Computed values

With DFT (r2SCAN), we obtain for Si-site Ti complexed with C-site P in 4H-CSi a (+1/0) charge transition level above the VBM of 2.04 eV. Calculations on GaAlTe3 in Cc with HSE06+SOC yield an intrinsic conductivity per unit relaxation time (σ/τ) at T = 600 K of 2.9e-05 ×10¹⁸ per Ω m s and an intrinsic conductivity per unit relaxation time (σ/τ) at T = 900 K of 0.0030 ×10¹⁸ per Ω m s. With DFT (r2SCAN), we obtain for FeLaSi$_{2}$ in Cmcm (remark: With all its spins parallel, the crystal lies 22 meV per spin above this order in r2SCAN, which is far less than in the model. So its spins don't follow the model, and none of these values can be relied on) an avg. spin mag. moment per Fe (own + induced) of 2.09 Bohr magnetons. Calculations on Rh$_{9}$Sb$_{3}$Si$_{2}$Y$_{3}$ in P-62m with DFT (r2SCAN) yield a plasma energy of 3.61 eV, a root-mean-square Fermi velocity of 4.61 ×10⁵ m/s, a ρ·λ of 20.3 ×10⁻¹⁶ Ω m², a ħω_p,min of 1.73 eV, a largest intraband plasma frequency of 5.75 eV and a figure of merit ρλ along the optimal transport axis of 8.61 ×10⁻¹⁶ Ω m². With r2SCAN+rVV10, we obtain for Te$_{8}$TiV$_{3}$ in R-3m a first-neighbor distance r(V–Te) of 2.72 Å and a first-neighbor distance r(Ti–Te) of 2.74 Å. Calculations on double perovskite CoFeLa$_{2}$O$_{6}$ in R-3 with DFT (r2SCAN) yield a threshold energy for strong absorption (10 per micrometer) of 1.667 eV, a reflectance R at λ = 589 nm of 30.32 %, a refractive index n (λ = 589 nm) of 3.381, a k (589 nm) of 0.464, a refractive index n (λ = 193 nm) of 2.577 and a k (193 nm) of 1.061. With CHGNet 0.3.0 (machine-learned potential), we obtain for BaMoO$_{8}$V$_{2}$ in P-3m1 (remark: without LO-TO splitting) a maximum zone-center phonon frequency (no LO-TO splitting) of 852 cm⁻¹. Calculations on beta-CCuNS in P6$_{3}$mc (ε_[11-20] = -4.5%, uniaxial) with DFT (r2SCAN) yield a mean atomic volume of 16.6 Å^3/atom. As measured, unstrained CCuNS (Pbca) has a volume of 16.53 Å³/atom (diffraction). Calculations on K$_{3}$LiNa$_{2}$O$_{6}$Te in Cc with DFT (r2SCAN) yield a bulk modulus B$_{0}$ of 61 GPa. Calculations on GeMgO$_{6}$Te in P-31c with DFT (r2SCAN) yield an averaged Mg self-IFC of 106 N/m, an averaged Ge self-IFC of 457 N/m, an averaged Te self-IFC of 804 N/m and an averaged O self-IFC of 269 N/m. Calculations on rhombohedral AlNdO$_{3}$ (at 300 kelvin) with DFT (r2SCAN) yield an intragranular κ$_{lat}$ along the a axis (grain size 100 nm) of 5.4 W/(m K), a κ$_{L}$ along b in a single 100 nm grain of 5.4 W/(m K) and a c-axis κ$_{ph}$ within one 100 nm crystallite of 7.8 W/(m K). Calculations on Zr3NbN4 in R-3m with DFT (r2SCAN) yield an ε″ (interband, 3 eV) of 1.6 and an ε″ (interband, 5 eV) of 4.1. Calculations on CrNb$_{4}$ in I4/m with DFT (PBEsol) yield a theoretical density of 8.646 g cm⁻³, a mean NN distance of 2.703 Å, an a-axis length of 7.160 Å, a c lattice constant of 3.174 Å and a ⟨d⟩ from the Nb site to its 14 NNs of 2.954 Å. Calculations on an As-site vacancy in AsGaSZn in R3m with r2SCAN with HSE06 band edges (remark: further charges may be stable) yield a number of unpaired spins in charge state +1 of 0.00, a number of unpaired spins in charge state 0 of 1, a number of unpaired spins in charge state -1 of 0.00, a number of unpaired spins in charge state -2 of 1 and a number of unpaired spins in charge state -3 of 0.00. Calculations on O$_{5}$Sr$_{4}$Zn in I4/mmm with DFT (r2SCAN) yield a lowest optical phonon frequency at Γ (imaginary shown as negative) of -238.2 cm⁻¹, an orientationally averaged electronic relative permittivity ε$_{r}$,∞ of 3.842, a polarization-averaged long-wavelength refractive index of 1.960 and an optical birefringence (extraordinary minus ordinary) of 0.009. Calculations on K2CeBr4Cl2 in C2/m, No. 12 with r2SCAN+rVV10 yield an average Bader charge of K of 0.88 e, an average Bader charge of Ce of 2.08 e, an average Bader charge of Br of -0.63 e and an average Bader charge of Cl of -0.67 e.